## tetragonal Ba₃Sc₂O₆ in No. 139
HSE06 results
calculated E_gap: 3.42 eV

## tetragonal In₂ZrBr₆ in No. 87
an independent-particle absorption spectrum (r2SCAN+rVV10, shifted to HSE06's gap) results
birefringence at 589 nm: 0.013
refractive index n (λ = 589 nm): 2.39
calculated absorption onset offset E_onset − E_g: 0.29 eV

## ZnO in F-43m, -1.2% uniaxial strain along [110]
r2SCAN results
atomic volume: 11.8 A^3/atom
experiment: unstrained ZnO (P63mc): volume 11.90 Å³/atom (298 K, diffraction)

## orthorhombic Cs₂Pt₃Po₄ in No. 69
r2SCAN+rVV10 results
formation energy: -0.52 eV per atom

## Nb2In7C in R3m
r2SCAN results
fraction of incident solar radiation absorbed by a flat surface: 23 %
quasi-static Q_LSPR (−ε_1/ε_2) at 633 nm: 0.65
spectral reflectance at 633 nm: 74 %
daylight transmittance at a film thickness of 10 nm: 12 %
reflectance difference between polarizations at 633 nm: 3 points
average interband ε_2 from 800 to 2500 nm: 82.7

## monoclinic Hf₂BeSi in No. 11
r2SCAN results
formation energy: -0.66 eV per atom

## α-Zr in No. 194
PBEsol results
basal-plane ρλ: 14.79 10⁻¹⁶ Ω m²
out-of-plane (c-axis) ρλ product: 9.371 10⁻¹⁶ Ω m²

## calcite-type AlBO3 in R-3c
PBE results
calculated lowest direct bandgap: 5.960 eV

## tetragonal Ta₂Te in No. 129
r2SCAN results
r2SCAN square-wire resistivity ρ (w = 8 nm, T = 300 K): 210.3 μΩ cm

## monoclinic B₃P₃N₈ in No. 6
r2SCAN results
total magnetic moment per atom: 0.00 Bohr magnetons per atom

## rock-salt PbSe in Fm-3m, -1.5% biaxial strain in the (111) plane, other dimensions held
GFN1-xTB (tight binding) results
strain energy: 7.673 meV atom⁻¹
mean in-plane stress (negative in compression): -3.256 GPa

## hexagonal BaAlSi in No. 187
PBE results
atomic volume: 27.9 A^3/atom

## rhombohedral Sc₃Ni₂As₂ in No. 166
r2SCAN results
crystallographic density D_x: 5.28 g/cm^3
cohesive energy per atom: 4.87 eV per atom
electronic DOS g(E_F): 0.297 per eV per atom

## tetragonal LaGa₂ (1 1 2) in No. 141
r2SCAN results
workfunction: 3.59 eV

## rutile SnO₂ in No. 136
r2SCAN+rVV10, averaged at 300 K results
average hole effective mass: 1.56 m_0

## tetragonal Rb₃BrI₂ in No. 123, constrained to the Cs₃BrI₂ lattice
LDA results
minimum optical phonon frequency ω_min at the Γ point (imaginary modes negative): 19.62 cm^-1

## orthorhombic Cs₂SiP₂ in No. 72
r2SCAN results
exothermicity of the O₂ uptake reaction: 8.75 eV per molecule
gravimetric O₂ uptake in the first step: 10.5 %

## trigonal NaZn₃ScO₅ in No. 156
r2SCAN results
effective mass of electrons: 0.35 m_0

## monoclinic Sn₆TaOF₁₅ in No. 9
r2SCAN, of the electrons alone, at long wavelengths results
optical index n: 1.798
birefringence δ: 0.067

## orthorhombic CeCr₂B₆ in No. 71
r2SCAN results
atomic volume: 9.2 A^3/atom
experiment: volume 9.40 Å³/atom (diffraction)

## Hg2NiWO6 in Imm2
r2SCAN results
crystallographic density D_x: 9.38 g/cm^3
E_hull (compound itself excluded from the hull): 142 meV atom⁻¹
cohesive energy per atom: 4.27 eV per atom

## hexagonal SrZnGe in No. 194
r2SCAN results
atomic volume: 24.6 A^3/atom

## orthorhombic LiGe₂N₃ in No. 36
r2SCAN+rVV10 with independent particles and HSE06's gap results
ε_∞ (IPA): 4.52
V-number: 33.3
spread in the absorption edge across light polarizations: 0.35 eV
absorption coefficient at 589 nm: 0.00 per μm

## Cs2Tl3I5Br2 in P4/mmm
a fit to the RPA's screening (on r2SCAN's bands) results
inverse screening length: 1.05 Å⁻¹

## HfSiC2 in P-4m2, +1.5% biaxial strain in the (001) plane, other dimensions held
PW91 results
strain energy: 6.635 meV atom⁻¹
mean in-plane stress (negative in compression): 5.147 GPa

## hexagonal SiSn in No. 187, (0001) in-plane biaxial strain of -2.4%, no out-of-plane cell relaxation
PBE+D3(BJ) results
strain energy: 15.58 meV atom⁻¹
mean in-plane stress (negative in compression): -4.027 GPa

## tetragonal TbAu₂Pb₅ in No. 129
r2SCAN results
remark: 4f moments left out
total magnetic moment per atom: 0.00 Bohr magnetons per atom

## rhombohedral Lu₃ScO₆ in No. 146
TASK results
calculated TASK band gap indirectness (E_dir − E_g): 0.14 eV

## orthorhombic La₃O₃(BO₃) in No. 31
r2SCAN results
formation energy: -3.38 eV per atom

## β1-Cu3Al in Fm-3m, +0.8% biaxial strain in the (001) plane
EAM (force field) results
minimum optical phonon frequency ω_min at the Γ point (imaginary modes negative): 212.5 cm^-1

## trigonal CdHgSTe (112̄0) in No. 156, 4.4-Å-thick slab
PW91 results
surface electron affinity: 3.58 eV

## Hg2Nb2O6Se in C2, gap: HSE06, wavelength: 589, thickness: 500
an independent-particle absorption spectrum (r2SCAN, shifted to HSE06's gap) results
calculated absorption onset offset E_onset − E_g: 0.22 eV
refractive index n (λ = 589 nm): 2.56
birefringence at 589 nm: 0.023